First-principles data

Q: What does r²SCAN give for Ca$_3$Cu$_4$Ge$_4$ in Immm, no. 71?
A: The electronic density of states at the Fermi level N(E$_F$) is 0.44 per eV per atom.

Task: estimate the LAK result for Y$_5$Pb$_3$ in P6$_3$/mcm, no. 193.
Answer: heat of formation -0.6 eV per atom
Measurements on Y5Pb3 (P63/mcm) find a formation enthalpy of -518.4 kJ/mol (high-temperature direct synthesis calorimetry).

Task: estimate the r2SCAN+rVV10 result for PdBi$_2$ in Fm$\bar{3}$m, no. 225.
Answer: Drude plasma energy ħΩ_p 5.44 eV, Fermi velocity v$_F$ (rms) 9.04 ×10⁵ m/s and ρ$_0$ × λ 15.9 ×10⁻¹⁶ Ω m²

Task: estimate the r2SCAN+rVV10 result for Sr2InSnN in P21/m.
Answer: 5s-projected electron count per In site in the occupied bands 1.1, centroid of the occupied In 5s PDOS (E$_F$ = 0) -6.41 eV, 5p-projected electron count per In site in the occupied bands 1.9, centroid of the occupied In 5p PDOS (E$_F$ = 0) -3.35 eV, 5s-projected electron count per Sn site in the occupied bands 1.5 and centroid of the occupied Sn 5s PDOS (E$_F$ = 0) -7.38 eV

Q: What does r²SCAN give for CuMgIn$_4$S$_8$ in R3m, no. 160?
A: The worst-axis ρ$_{0λ}$ is 77.0 ×10⁻¹⁶ Ω m² and the degree of spin polarization of the current is -100 %.

Task: estimate the r²SCAN result for Zr$_4$Ir$_2$Co in R$\bar{3}$m, no. 166 (under 4 GPa).
Answer: a-axis length 4.553 angstrom, c-axis length 22.11 angstrom, D$_{calc}$ 10.14 g/cm³, average distance from each atom to its closest neighbor 2.766 angstrom, shortest Zr–neighbor distance in the first coordination shell 2.760 angstrom and distance from Zr to its farthest first-shell neighbor 2.808 angstrom

Q: What does r2SCAN with HSE06 band edges give for interstitial H in HfZrO4 in P-4m2?
A: The (+/-) level relative to the valence band maximum is 3.95 eV and the (+/-) level's depth below the conduction band minimum is 2.01 eV.

Task: estimate the r²SCAN result for In$_2$S$_2$Se in I4$_1$md, no. 109.
Answer: highest zone-center phonon frequency of the computed cell 347.9 1/cm

Q: What does r2SCAN + SOC give for LiMnP$_2$O$_7$ in C2, no. 5?
A: The orbital moment per Mn atom for M ∥ [1 0 −0.83] is -0.028 μ_B.

Q: What does r²SCAN give for La3Pd2Cu in P21/m?
A: The 5d-projected electron count per La site in the occupied bands is 2.2, the centroid of the occupied La 5d PDOS (E$_F$ = 0) is -1.92 eV, the 4f-projected electron count per La site in the occupied bands is 0.1, the centroid of the occupied La 4f PDOS (E$_F$ = 0) is -2.05 eV, the 4d-projected electron count per Pd site in the occupied bands is 9.2 and the centroid of the occupied Pd 4d PDOS (E$_F$ = 0) is -3.39 eV.

Task: estimate the r²SCAN result for CaCoRuGe$_2$ in I$\bar{4}$m2, no. 119.
Answer: Co–Ge nearest-neighbor distance 2.38 angstrom, Ru–Ge nearest-neighbor distance 2.38 angstrom and Ca–Ge nearest-neighbor distance 3.19 angstrom

Task: estimate the PBEsol result for NbNi2Zn in P4/mmm.
Answer: lowest optical-branch frequency at the BZ center (negative for an imaginary mode) 149.1 1/cm, phonon-limited basal-plane resistivity at 300 K 11.37 μΩ·cm, e-ph resistivity at 300 K (I ∥ c) 12.76 μΩ·cm, electron-phonon mass enhancement parameter λ 0.267 and electronic MFP λ$_e$ (T = 300 K) 8.911 nm

Q: What does PET-OMAD-S (machine-learned potential) give for MgBeSi$_2$As$_3$P in P1, no. 1?
A: The Voigt–Reuss–Hill shear modulus is 37.73 GPa, the E$_{VRH}$ is 96.38 GPa, the highest zone-center phonon frequency of the computed cell is 510.4 1/cm, the formation energy referenced to the I$\bar{4}$ phases of MgBeSi$_2$As$_4$ and MgBeSi$_2$P$_4$ is 1.744 meV atom⁻¹, the isotropic Poisson ratio (VRH) is 0.277 and the isotropic aggregate V$_P$ is 5.901 km/s.

Q: What does r²SCAN give for Na$_3$RuO$_4$ in C2/m, no. 12?
A: The m$_h$* (3° from a) is 11 m₀ and the m*$_h$,b is 38 m₀.

Task: estimate the r²SCAN result for YAgSn in P6$_3$mc, no. 186.
Answer: worst-axis ρ$_{0λ}$ 148 ×10⁻¹⁶ Ω m²

Task: estimate the optB88-vdW result for Cs3Cu2I5 in Pnma.
Answer: mean atomic volume 42 Å³/atom
As measured, Cs3Cu2I5 (Pnma) has a volume of 42.57 Å³/atom (diffraction).

Task: estimate the r2SCAN + SOC result for C$_6$H$_8$Cl$_2$N$_4$O$_8$ in P2$_1$/c, no. 14.
Answer: valence-band spin-splitting energy 0.00 meV, valence-band linear Rashba/Dresselhaus spin-splitting coefficient 0.00 eV Å, spin splitting of the conduction band 0.00 meV and spin-splitting coefficient α$_{CB}$ 0.00 eV Å

Q: What does r2SCAN+rVV10 with HSE06 band edges give for an oxygen vacancy defect in SI$_2$O$_6$ in C2/c, no. 15 (8f position, fractional coordinates 0.22, 0.49, 0.14, with the compound's decomposition products as reservoirs)?
A: The defect formation energy with E$_F$ halfway between the VBM and CBM is 0.66 eV.

Q: What does r2SCAN+rVV10 and r2SCAN give for GaGeSbSe in P3m1, no. 156?
A: The C$_{11}$ is 95.6 GPa, the C$_{12}$ is 22.2 GPa, the C$_{13}$ is 15.4 GPa, the C$_{33}$ is 24.1 GPa, the C$_{44}$ is 11.1 GPa and the C$_{14}$ is -6.2 GPa.

Task: estimate the r²SCAN result for CsRb$_2$PdF$_6$ in P2$_1$/c, no. 14.
Answer: Cs-site V$_{zz}$ -5.12 ×10²¹ V/m², η$_Q$(Cs) 0.93, magnitude of e²qQ/h at the Cs site 0.425 MHz, position of the highest-frequency peak in the cesium NQR spectrum 0.083 MHz, Rb-site V$_{zz}$ 4.31 ×10²¹ V/m² and η$_Q$(Rb) 0.51

Q: What does r2SCAN+rVV10 give for the Zn$_2$SnTe$_4$ (211) surface in Pmn2$_1$, no. 31?
A: The surface energy per unit area is 0.4 J/m2.

Task: estimate the r2SCAN with HSE06 band edges result for the nitrogen self-interstitial in GaAl$_7$N$_8$ in Cm, no. 8.
Answer: number of unpaired electrons per defect of charge +2 1, number of unpaired electrons per defect of charge +1 2, number of unpaired electrons per defect of charge 0 1, number of unpaired electrons per defect of charge -1 0.00 and number of unpaired electrons per defect of charge -3 0.00

Q: What does HSE06 give for Cs$_3$Rb$_2$NaBr$_6$ in C2/m, no. 12?
A: The computed smallest direct gap is 5.38 eV, the computed band gap with SOC is 5.21 eV and the computed minimum direct band gap with spin-orbit coupling is 5.21 eV.

Task: estimate the r2SCAN+rVV10 result for the K$_4$Pd$_2$TeSe$_2$S (012) surface in Pmm2, no. 25 (remark: may be polar).
Answer: surface energy per unit area 0.5 J/m2